DFT results

Formula & Space group & Case & Theory & Remark & Result & measured \\
\hline
Y6ScGaN8 & P2/m & - & WC & doubtful: the gap is so narrow that the bands may be inverted & average electron effective mass 0.18 m_e & - \\
Mg$_4$B$_6$O$_{12}$S & I-43m & hole carriers & r²SCAN with spin–orbit coupling & - & Seebeck coefficient α for a doping density of 1e+18/cm³ at 300 K 710 μV K⁻¹; Seebeck coefficient α for a doping density of 1e+19/cm³ at 300 K 512 μV K⁻¹; Seebeck coefficient α for a doping density of 1e+20/cm³ at 300 K 317 μV K⁻¹; Seebeck coefficient α for a doping density of 1e+21/cm³ at 300 K 142 μV K⁻¹ & - \\
hexagonal perovskite BaNiO3 & - & -1% (0001) biaxial strain & MACE-MPA-0 (machine-learned potential) & - & strain energy E$_s$ 1.919 meV atom⁻¹; mean in-plane stress σ$_∥$ (positive = tensile) -2.303 GPa & - \\
β-Mg$_2$P$_2$O$_7$ & - & magnesium-site lithium, growth conditions giving the lowest defect formation energy & r²SCAN with HSE06 band edges & further charges may be stable & formation energy at the VBM for charge state 0 1.52 eV; formation energy at the VBM for charge state -1 3.36 eV & - \\
3R-NbSe$_2$ & - & - & rev-vdW-DF2 & - & average volume per atom 22 Å^3/atom & volume = 21.62 Å³/atom (diffraction) \\
monoclinic ZrO2 & P21/c & F on O's site next to Sr on Zr's site & HSE & the host may rearrange around Sr_Zr(0) & association energy (positive if bound) for neutral pair from neutral constituents 4.28 eV & - \\
NbV$_6$Mo & Amm2 & - & r²SCAN & - & shear modulus 49.1 GPa; elastic modulus 133 GPa; Poisson ratio (ν) 0.36; volumetric mass density 7.16 g/cm3; bulk modulus B 156 GPa; A$_U$ 0.72 & - \\
SrPdPt$_2$O$_6$ & Cmmm & - & r²SCAN & - & ∂E$_g$/∂p 16.0 meV/GPa; computed volume deformation potential of the band gap a$_V$ -3.09 eV; computed logarithmic volume derivative of the minimum direct bandgap -2.95 eV; bulk modulus B 193 GPa & - \\